First-principles data

At the r2SCAN level, K2HgCl4·H2O [Pbam] shows a modulus of rigidity of 8.5 GPa, a tensile modulus of 22.1 GPa, a negative ratio of transverse to axial strain of 0.30, a ρ of 3.41 g/cm^3, a bulk modulus of 18.1 GPa and a universal anisotropy index A^U of 0.14.

According to r2SCAN+U, perovskite MnVO3 [Pnma] has a modulus of rigidity of 97 GPa and a tensile modulus of 250 GPa.

At the r2SCAN+D4 level, GeSeS [P21/c] shows a modulus of rigidity of 10 GPa and a tensile modulus of 24 GPa.

According to r2SCAN, LaZn3As3 [R-3] has a modulus of rigidity of 35.9 GPa, a tensile modulus of 90.6 GPa, a negative ratio of transverse to axial strain of 0.26, a ρ of 5.85 g/cm^3, a bulk modulus of 63.0 GPa and a universal anisotropy index A^U of 0.43.

At the r2SCAN level, CoPSe [Pca2_1] shows a modulus of rigidity of 119 GPa, a tensile modulus of 280 GPa, a negative ratio of transverse to axial strain of 0.17, a ρ of 6.43 g/cm^3, a bulk modulus of 142 GPa and a universal anisotropy index A^U of 0.19. In the lab, CoPSe (pyrite-type derivative, Pa-3) shows a density of 6.29 g/cm³ (298 K, high-pressure modification, X-ray density).

According to r2SCAN, LiCuAl2S4 [Pc] has a modulus of rigidity of 30 GPa and a tensile modulus of 78 GPa.

According to r2SCAN, Sr3Ta2O8 [C2/c] has a modulus of rigidity of 39.2 GPa, a tensile modulus of 103 GPa, a negative ratio of transverse to axial strain of 0.32, a ρ of 6.28 g/cm^3, a bulk modulus of 91.7 GPa and a universal anisotropy index A^U of 0.73.

According to r2SCAN, Au6InSn [I4/mmm] has a modulus of rigidity of 19.7 GPa, a tensile modulus of 55.8 GPa, a negative ratio of transverse to axial strain of 0.42, a ρ of 15.3 g/cm^3, a bulk modulus of 106 GPa and a universal anisotropy index A^U of 1.4.

At the r2SCAN level, YNi3P2 [C2/m] shows a modulus of rigidity of 85.7 GPa, a tensile modulus of 220 GPa, a negative ratio of transverse to axial strain of 0.28, a ρ of 6.79 g/cm^3, a bulk modulus of 170 GPa and a universal anisotropy index A^U of 0.16.

At the r2SCAN+U level, ZnCoGe2O6 [P-1] shows a modulus of rigidity of 51.8 GPa, a tensile modulus of 134 GPa, a negative ratio of transverse to axial strain of 0.30, a ρ of 5.43 g/cm^3, a bulk modulus of 93.7 GPa and a universal anisotropy index A^U of 1.4.

At the r2SCAN level, andalusite (Al2SiO5) shows a modulus of rigidity of 97.9 GPa, a tensile modulus of 244 GPa, a negative ratio of transverse to axial strain of 0.24, a ρ of 3.15 g/cm^3, a bulk modulus of 156 GPa and a universal anisotropy index A^U of 0.21. Experiment gives Al2SiO5 (Pnnm) a shear modulus of 100.4 GPa (andalusite, single crystal, Voigt average from single-crystal constants, Brillouin scattering), a Poisson's ratio of 0.246 (andalusite, single crystal, 298 K, Hill average from single-crystal elastic constants, Brillouin scattering), a density of 3.15 g/cm³ (andalusite, specific gravity of mineral) and a bulk modulus of 151 GPa (single crystal, single-crystal X-ray diffraction to 3.7 GPa). Experiment gives Al2SiO5 (sillimanite, Pnma) a Young's modulus of 235.9 GPa.

According to r2SCAN, Cs2S2O6 [P63mc] has a modulus of rigidity of 8.3 GPa, a tensile modulus of 20.9 GPa, a negative ratio of transverse to axial strain of 0.26, a ρ of 3.47 g/cm^3, a bulk modulus of 13.1 GPa and a universal anisotropy index A^U of 0.50. In the lab, Cs2S2O6 (hexagonal K1_2, P6322) shows a density of 3.49 g/cm³. In the lab, Cs2S2O6 (hexagonal) shows a shear modulus of 7.66 GPa (293 K, Hill average of single-crystal constants, optical) and a bulk modulus of 14.97 GPa (293 K, adiabatic, Hill average of single-crystal constants, optical).

According to r2SCAN+rVV10, CaSn2Sb2 [R-3m] has a modulus of rigidity of 30 GPa and a tensile modulus of 72 GPa.

According to r2SCAN, Sc3Mn2RhSi3 [Amm2] has a modulus of rigidity of 78.2 GPa, a tensile modulus of 190 GPa, a negative ratio of transverse to axial strain of 0.22, a ρ of 4.88 g/cm^3, a bulk modulus of 111 GPa and a universal anisotropy index A^U of 0.22.

At the r2SCAN+rVV10 level, Y4SbTeSe2 [P2/m] shows a modulus of rigidity of 41.4 GPa, a tensile modulus of 105 GPa, a negative ratio of transverse to axial strain of 0.27, a ρ of 6.01 g/cm^3, a bulk modulus of 75.1 GPa and a universal anisotropy index A^U of 1.9.

At the r2SCAN level, TiMo7 [P4/mmm] shows a modulus of rigidity of 109 GPa and a tensile modulus of 285 GPa.

At the r2SCAN level, BaRhSbO6 [P312] shows a modulus of rigidity of 37.5 GPa, a tensile modulus of 99.4 GPa, a negative ratio of transverse to axial strain of 0.32, a ρ of 5.48 g/cm^3, a bulk modulus of 86.3 GPa and a universal anisotropy index A^U of 1.3.

At the r2SCAN level, MnCu7 [Fm-3m] shows a modulus of rigidity of 56.7 GPa, a tensile modulus of 151 GPa, a negative ratio of transverse to axial strain of 0.33, a ρ of 8.72 g/cm^3, a bulk modulus of 149 GPa and a universal anisotropy index A^U of 1.6.

According to r2SCAN, Pd2PtSb4 [C2/m] has a modulus of rigidity of 36.5 GPa, a tensile modulus of 97.5 GPa, a negative ratio of transverse to axial strain of 0.34, a ρ of 9.58 g/cm^3, a bulk modulus of 98.7 GPa and a universal anisotropy index A^U of 0.65.

At the r2SCAN+rVV10 level, MgMnTe2 [R3m] shows a modulus of rigidity of 12 GPa and a tensile modulus of 34 GPa.

According to r2SCAN, Ni5Al [Cmmm] has a modulus of rigidity of 99.3 GPa, a tensile modulus of 257 GPa, a negative ratio of transverse to axial strain of 0.29, a ρ of 8.20 g/cm^3, a bulk modulus of 205 GPa and a universal anisotropy index A^U of 1.1.

According to r2SCAN, MgMnRh2 [P4/mmm] has a modulus of rigidity of 78.8 GPa, a tensile modulus of 202 GPa, a negative ratio of transverse to axial strain of 0.28, a ρ of 8.34 g/cm^3, a bulk modulus of 152 GPa and a universal anisotropy index A^U of 0.51.

At the r2SCAN+rVV10 level, Ba3SeS2 [Immm] shows a modulus of rigidity of 25.5 GPa, a tensile modulus of 64.1 GPa, a negative ratio of transverse to axial strain of 0.26, a ρ of 4.55 g/cm^3, a bulk modulus of 44.4 GPa and a universal anisotropy index A^U of 1.0.

According to r2SCAN+rVV10, C7H8ClCuN3O2 [P-1] has a modulus of rigidity of 8.6 GPa, a tensile modulus of 22.6 GPa, a negative ratio of transverse to axial strain of 0.32, a ρ of 2.09 g/cm^3, a bulk modulus of 18.3 GPa and a universal anisotropy index A^U of 5.1.